[r2SCAN+rVV10] boron subarsenide (B6As): calculated minimum direct band gap = 2.97 eV [experiment: B6As (R-3m): smallest direct gap = 3.46 eV (film, room-temperature spectroscopic ellipsometry)]
[DFT-HSE06] monoclinic Hg2Ge2AsP3 [C2, #5]: calculated minimum direct band gap = 0.49 eV
[DFT-HSE06] monoclinic LiScGeSe3 [P21/m, #11]: calculated minimum direct band gap = 1.75 eV, calculated Eg (with SOC) = 1.62 eV
[optB86b-vdW] cubic RbCaF3: calculated minimum direct band gap = 6.75 eV [experiment: band gap = 10.8 eV (perovskite, impurity luminescence excitation spectrum)]
[DFT-HSE06] orthorhombic Y4C2PH [Cmcm, #63]: calculated minimum direct band gap = 0.25 eV, calculated Eg (with SOC) = 0.25 eV, calculated Eg^dir (with SOC) = 0.25 eV
[DFT-HSE06] hexagonal LiSr2CuAs2 [P-6m2, #187]: calculated minimum direct band gap = 1.22 eV, calculated Eg (with SOC) = 1.18 eV
[DFT-r2SCAN] Cs2NaAlH6 [Fm-3m]: calculated minimum direct band gap = 3.15 eV
[DFT-HSE06] orthorhombic Bi2Ti3O9 [Ima2, #46]: calculated minimum direct band gap = 3.77 eV, calculated Eg (with SOC) = 3.57 eV
[DFT-HSE06] trigonal AlSiO3 [P-31m, #162]: calculated minimum direct band gap = 7.20 eV
[DFT-HSE06] Fe(NO3)3·5H2O [P-1]: calculated minimum direct band gap = 3.40 eV
[DFT-HSE06] tetragonal Sr3MnSnO7 [I4mm, #107]: calculated minimum direct band gap = 1.80 eV, calculated Eg (with SOC) = 1.80 eV
[r2SCANh] orthorhombic AgCu2SbS4 [Pmn21, #31]: calculated minimum direct band gap = 0.76 eV, ρ_calc = 4.83 g cm⁻³, signed distance to the hull of all other phases (positive above) = 5 meV per atom